First-principles data

Formula; Space group; Case; Functional; Remark; Result; measured
RbSrGaF6; P312; -; r2SCAN; -; "electron effective mass mn* (density of states) 0.59 mₑ; CB effective density of states at 300 K 1.1e+19 cm^-3; E_CB2 − E_CB1 2.69 eV; valence band DOS mass 25 mₑ; effective density of states in the valence band at 300 K 3.1e+21 cm^-3; energy separation between the two highest valence bands 0.00 eV"; -
Nb2Co3Ir; #194; -; r2SCAN; -; ρλ along the worst axis 19.1 ×10⁻¹⁶ Ω m²; -
La2PNSe4; #4; -; r²SCAN+rVV10; -; calculated smallest direct band-gap energy Eg,dir 1.65 eV; -
SrLa2RhO6; #14; -; r2SCAN; -; Rh local moment 0.55 μB; -
Ca3CuAl4; Pmmn; -; r2SCAN; -; "unscreened Drude plasma frequency ħω_p 3.10 eV; smallest principal value of unscreened ħω_p 0.98 eV; lowest plasmon energy 12.00 eV; −ε′/ε″ (633 nm) 0.21; solar absorptivity of the opaque material 42 %; T_lum (film thickness 10 nm) 27 %"; -
CsSb2; C2/m; -; r²SCAN+rVV10; -; "electron effective mass along a 0.12 mₑ; electron effective mass me* along the b direction 0.18 mₑ; me* (⊥ ab) 7.7 mₑ"; -
CuNi; #51; lattice parameters set to CuPt values; PBEsol; -; "nearest-neighbor distance averaged over all atoms 2.578 angstrom; mean bond length between the Ni site and its 12 nearest neighbours 2.655 angstrom"; -
MoF5; #15; -; r²SCAN+U+rVV10; -; "onset of opposite-spin states below the top of the valence band 2.53 eV; opposite-spin conduction band edge above the CBM 0.53 eV"; -
glassy As25Se70S5; -; -; r²SCAN+rVV10; "a learned potential made the glass; this method failed its lab check; its conductivities tend to be low"; κAF(600 K) 0.141 W m-1 K-1; -
InSCl; P21/c; -; r²SCAN+rVV10; -; bulk modulus B 27 GPa; -
HfW2O8; #164; conduction electrons; HSE06 + SOC; -; "S at carrier concentration 1e+18 cm⁻³ and T = 900 K -678 μV/K; S at carrier concentration 1e+19 cm⁻³ and T = 900 K -480 μV/K; S at carrier concentration 1e+20 cm⁻³ and T = 900 K -288 μV/K; S at carrier concentration 1e+21 cm⁻³ and T = 900 K -128 μV/K"; -
Zr2TiAl3; #194; neutral Al_Ti, relative to the pure elements, supercell of 36 atoms; SevenNet-l3i5 (machine-learned potential); -; defect formation enthalpy ΔHf -0.6 eV; -
Rb3AuO; #62; -; HSE06; -; "calculated smallest direct band-gap energy Eg,dir 1.11 eV; calculated Eg (with SOC) 1.04 eV"; -
RbLiPtCl6; #149; -; r²SCAN+rVV10; -; calculated electronic band gap 2.4 eV; -
CsLu7Se11; #64; -; RPBE; -; mean atomic volume 30 Å3/atom; volume 28.19 Å³/atom (293 K, diffraction)
SrLa4Y3Te8; R-3m; -; r²SCAN+rVV10; -; "Sr-site Vzz 0.02 ×10²¹ V/m²; Y-site Vzz 0.23 ×10²¹ V/m²; ηQ(Y) 0.56"; -
BaSr2CaSe4; #65; -; HSE06; -; average distance between Sr and its 6 nearest neighbours 3.143 angstrom; -
Tb12Os5C15; P-62m; -; r2SCAN; -; mean atomic volume 16 Å3/atom; -
LiAlTeSe; #9; -; r²SCAN+rVV10; -; "energy above the convex hull 11 meV atom⁻¹; cohesive energy 3.67 eV per atom; density 3.82 g cm⁻³; spin-orbit-corrected formation energy per atom -1.021 eV per atom"; -
AgAu2Sn2; #71; -; r2SCAN; -; density of states at the Fermi level 0.38 per eV per atom; -
fergusonite YNbO4; C2/c; N on O's site, site 8f at 0.25 0.47 0.2, in the growth that favours it most; r²SCAN with HSE06 band edges; -; E_form (EF at midgap) 1.88 eV; -
NiFe3O6; #65; -3% [001] uniaxial strain; PET-OMat-S (machine-learned potential); -; "strain energy per atom 6.729 meV atom⁻¹; σ (uniaxial, tension positive) -6.737 GPa"; -
Sm2SCl4; #15; 300 K; r2SCAN; -; "wavenumber below which modes carry 50% of the heat in a polycrystal with 100 nm grains 42 cm^-1; wavenumber below which modes carry 90% of the heat in a polycrystal with 100 nm grains 135 cm^-1"; -
BaHgGeS4; #40; -; r²SCAN+rVV10 shifted to the HSE06 gap; -; "refractive index at 589 nm for light polarized along a 2.34; nb(589 nm) 2.40; nc(589 nm) 2.55"; -
Fm-3m NaCl(100) on P-3m1 MgO2H2(0001); -; -; r²SCAN+rVV10; -; "separation work 0.28 J m-2; shortest interatomic distance across the interface 2.33 angstrom; interface dipole potential step ΔV 0.52 eV"; -
ordered PtSe0.75S0.25; #2; -; PBEsol; -; enthalpy of mixing ΔH_mix from the P42/m end members PtS and PtSe 3.217 meV atom⁻¹; -
Si2N2O; -; C migration by the interstitial mechanism, orthorhombic, charge 0; RPA+ on r²SCAN's orbitals; "At the highest saddle the closed shell isn't the lowest electronic state; this method missed its lab check"; 3D migration barrier 3.62 eV; -
InV(PO4)2; #12; -; r²SCAN+U; -; "rms atomic displacement of indium per Cartesian direction at 0 K 0.035 angstrom; rms atomic displacement of vanadium per Cartesian direction at 0 K 0.038 angstrom; rms atomic displacement of phosphorus per Cartesian direction at 0 K 0.038 angstrom; rms atomic displacement of oxygen per Cartesian direction at 0 K 0.055 angstrom"; -
AgIn(SO4)2; C2/m; self-trapped electron; r2SCAN; -; "energy gain upon self-trapping 0.48 eV; depth of the level below the bottom of the conduction band 2.14 eV; structural distortion energy ΔE_dist 1.66 eV; barrier height for site-to-site hopping 0.48 eV"; -
AlPO4; I-4; holes; HSE06 + SOC; The holes are so heavy that they may hop rather than move in bands, which the calculation assumes; "maximum S²σ/τ at 300 K 15 ×10¹⁰ W/(m K² s); maximum S²σ/τ at 600 K 25 ×10¹⁰ W/(m K² s); maximum S²σ/τ at 900 K 25 ×10¹⁰ W/(m K² s)"; -
lead fluorapatite (Pb5(PO4)3F); -; -; r2SCAN; -; "energy above the convex hull 0.0 meV atom⁻¹; cohesive energy 4.94 eV per atom; density 7.08 g cm⁻³; spin-orbit-corrected formation energy per atom -2.028 eV per atom"; -
Lu6Te2S(11-1) slab; #14; -; r2SCAN; -; E_surf 1.0 J m-2; -